| Compound | Space group | System | Method | Remark | Result | expt. |
|---|---|---|---|---|---|---|
| ordered Si₀.₅Ge₀.₅O₂ | P1, triclinic | +1% (100) biaxial strain, out-of-plane dimension fixed | HSE06+BSE | - | binding energy of the first direct exciton 1.223 eV; EX (lowest bright state) 5.355 eV; index of refraction at 589 nm (excitons included) 1.698 | - |
| KO | P4₂/mnm, tetragonal | - | HSE06+BSE | - | binding energy of the first direct exciton 2.408 eV | - |
| RbSeO4F | P-1 | - | HSE06+BSE | - | binding energy of the first direct exciton 4.479 eV; EX (lowest bright state) 4.089 eV | - |
| 2H-CdI2 | P-3m1 | - | HSE06+BSE | - | binding energy of the first direct exciton 0.539 eV; index of refraction at 589 nm (excitons included) 2.508 | CdI2 (phase not stated): exciton binding energy 0.17 eV (single crystal, metastable exciton X1 near 6 eV, above the fundamental edge, reflectivity), refractive index 2.7 (at 600 nm) |
| MgO | - | - | G0W0+BSE | - | binding energy of the first direct exciton 0.585 eV; EX (lowest bright state) 7.405 eV; index of refraction at 589 nm (excitons included) 1.688 | exciton binding 0.08 eV (by optical reflectance), refractive index 1.74 (at 589 nm) |
| C₅H₃ClN₂O₂ | P1, triclinic | external pressure of 8 GPa | HSE06+BSE | - | binding energy of the first direct exciton 1.884 eV; EX (lowest bright state) 2.627 eV | - |
| PbCO₃ | Pmmn, orthorhombic | external pressure of 4 GPa | HSE06+BSE | - | binding energy of the first direct exciton 0.705 eV; index of refraction at 589 nm (excitons included) 2.282 | PbCO3 (cerussite, Pnma) at ambient pressure: refractive index 2.08 (at 589 nm) |
| LaFCl₂ | R3m, rhombohedral | - | HSE06+BSE | doubtful | binding energy of the first direct exciton 1.417 eV; EX (lowest bright state) 4.726 eV; index of refraction at 589 nm (excitons included) 1.881 | - |
| ramsdellite TiO₂ | Pnma, orthorhombic | - | G0W0+BSE | - | binding energy of the first direct exciton 0.541 eV; EX (lowest bright state) 3.694 eV; index of refraction at 589 nm (excitons included) 2.492 | TiO2 (phase not stated): refractive index 2.9 (at 488 nm, 298 K); TiO2 (rutile, P42/mnm): exciton binding energy 4 meV |
| KYS₂ | P-3m1, trigonal | fixed KBiS₂ cell | HSE06+BSE | - | binding energy of the first direct exciton 0.627 eV; EX (lowest bright state) 3.517 eV; energy at which optical absorption first reaches 10 per micrometre 3.400 eV; reflectivity R(λ = 589 nm) 16.71 %; refractive index at 589 nm 2.383 | - |
| RbMgAsCl₆ | P312, trigonal | - | HSE06+BSE | - | binding energy of the first direct exciton 1.179 eV; EX (lowest bright state) 3.381 eV; index of refraction at 589 nm (excitons included) 2.047 | - |
| AlGaO₂Cl₂ | Pmm2, orthorhombic | - | HSE06+BSE | - | binding energy of the first direct exciton 0.949 eV; index of refraction at 589 nm (excitons included) 1.900 | - |
| BaCF | C2/m | +2.4% biaxial strain in the (001) plane | HSE06+BSE | - | binding energy of the first direct exciton 1.281 eV; EX (lowest bright state) 4.038 eV; index of refraction at 589 nm (excitons included) 1.770 | - |
| TlZnCdBO₃Cl₂ | R3, rhombohedral | external pressure of 0.5 GPa | HSE06+BSE | - | binding energy of the first direct exciton 1.016 eV; EX (lowest bright state) 4.082 eV; index of refraction at 589 nm (excitons included) 1.913 | - |
| K₂LiMoO₃F₃ | R3, rhombohedral | - | HSE06+BSE | - | binding energy of the first direct exciton 3.739 eV; EX (lowest bright state) 3.514 eV | - |
| VS₂H | R3m, rhombohedral | +2% uniaxial deformation along [1-100] | G0W0+BSE | - | binding energy of the first direct exciton 0.188 eV; index of refraction at 589 nm (excitons included) 3.965 | - |